First-principles data

When BeMo [Pm3̄m, No. 221] is calculated with r2SCAN, the V/N is 11.9 Å³/atom.

We ran r2SCAN on ScCoSn [P63/mmc] and found that its magnetization M is 0.00 μB/atom.

When GaInS₂ [R3m, No. 160] is calculated with PBE+D3(BJ), the cell parameter a is 3.721 Å, the lattice constant c is 23.59 Å, the density is 4.379 g/cm³, the mean nearest-neighbour (NN) spacing is 2.440 Å and the average interlayer spacing is 7.862 Å.

We ran r2SCAN, quasi-harmonic to first order on B₂DyOs [Pnma, No. 62] and found that its r²SCAN orientation-averaged coefficient of linear thermal expansion at 300 K is 6.6 ppm/°C, its average linear thermal expansion coefficient from 300 to 1000 K calculated with r2SCAN is 7.8 ppm/°C, its average Grüneisen parameter at 300 K (r2SCAN) is 1.62 and its constant-volume thermal pressure coefficient at 300 K from the r2SCAN functional is 4.24 MPa/K.

We ran rSCAN on Mo₂NbTa [Fm3̄m, No. 225] and found that its DOS within ~0.2 eV of E_F is 0.564 states/eV per atom and its mean Fermi velocity ⟨v_F⟩ is 8.277 10⁵ m/s.

When AuTaTe₄Zn [I222, No. 23] is calculated with the learned potential PET-MAD, at its own relaxed structure and not DFT's, the V_0 (MLIP-relaxed structure) is 32.67 Å³/atom, the E_f (MLIP energies, MLIP-relaxed geometries) is -0.342 eV per atom and the energy relative to competing phases from a machine-learning potential at its own optimized geometries is 55 meV/atom.

We ran r2SCAN+rVV10 on OPb₄Se₃ [P2₁/m, No. 11] and found that its effective mass of electrons is 0.30 m_e.

Experiment gives O2Ti (P21/c) a volume of 8.68 Å³/atom (diffraction). When baddeleyite O₂Ti is calculated with r2SCAN+rVV10, the V/N is 9.6 Å³/atom.

We ran PBEsol on InN₃Sc₂ [P3m1, No. 156] and found that its V/N is 14.6 Å³/atom.

Experimentally, BN (F-43m) has a formation enthalpy of -266.9 kJ/mol, or -1.383 eV/atom (powder, 298.15 K, fluorine bomb calorimetry). We ran r2SCAN+rVV10 on BN [F-43m] (remark: doubtful: it includes the strain energy of another functional's geometry) and found that its formation energy is -1.43 eV per atom.

When Al₂O₇Rb₂Sb₂ [P3̄m1, No. 164] is calculated with PBEsol (remark: doubtful), the harmonic mean of the directional hole effective masses is 3.706 m_e.

When BiCoF6 [P-1] is calculated with r2SCAN+U, the density is 5.41 g/cm³ and the energy relative to competing phases is 51 meV/atom.

We ran PBEsol on GaAl2PAs2 [Cm] and found that its cell parameter a is 13.14 Å, its lattice parameter b is 3.964 Å, its lattice constant c is 5.600 Å, its density is 3.833 g/cm³, its mean nearest-neighbour (NN) spacing is 2.397 Å and its conventional unit-cell parameter β is 115.2 degrees.

We ran PET-MAD-S 1.6 (machine-learned potential) on rock-salt ScS [Fm-3m] (+3% biaxial strain in the (111) plane, other dimensions held) and found that its lowest Γ-point phonon frequency excluding acoustic modes (imaginary reported as negative) is 284.1 cm⁻¹.

When F₆KPd [R3̄, No. 148] is calculated with r2SCAN, the density is 3.85 g/cm³, the cohesive energy per atom is 3.06 eV per atom and the DOS(E_F) is 0.56 per eV per atom.

We ran r2SCAN on Ca2MnGe2 [Cmcm] and found that its V/N is 22.7 Å³/atom.

In the lab, CsReO4 (orthorhombic H0_4, Pnma) shows a density of 4.99 g/cm³. We ran r2SCAN on alpha-CsReO4 [I41/amd] and found that its density is 4.94 g/cm³, its energy relative to competing phases is 10 meV/atom and its cohesive energy per atom is 5.31 eV per atom.

When rorisite (CaClF) is calculated with PBE, the static dielectric constant κ is 12.0.

We ran r2SCAN on PdV₂ [P4/nmm, No. 129] and found that its hyperbolic bandwidth is 0.00 eV, its CIE 1976 a,b chroma is 4, its CIELAB lightness is 83, its a* value is 0.00, its colour coordinate b* is 4 and its minimum plasma frequency over polarization directions is 2.24 eV.

When AgTaW2 [Cmm2] is calculated with PET-OMat-S (machine-learned potential), the lowest Γ-point phonon frequency excluding acoustic modes (imaginary reported as negative) is 25.95 cm⁻¹.

When Ag₂S₄SnSr [I222, No. 23] is calculated with r2SCAN, the density is 4.75 g/cm³, the energy relative to competing phases is -8 meV/atom and the cohesive energy per atom is 3.70 eV per atom.

When AsFeNa [P4/nmm, No. 129] is calculated with PBEsol, the density is 4.96 g/cm³ and the DOS(E_F) is 0.23 per eV per atom.

When C₂NaO₆Pr [Pmc2₁, No. 26] is calculated with PBE, the formation energy is -2.11 eV per atom.

When an atomically thin sheet of Se₃TeTiZr [Pm, No. 6] (5 layers thick) is calculated with PBE+D3(BJ), the cleaving energy is 0.54 J/m^2.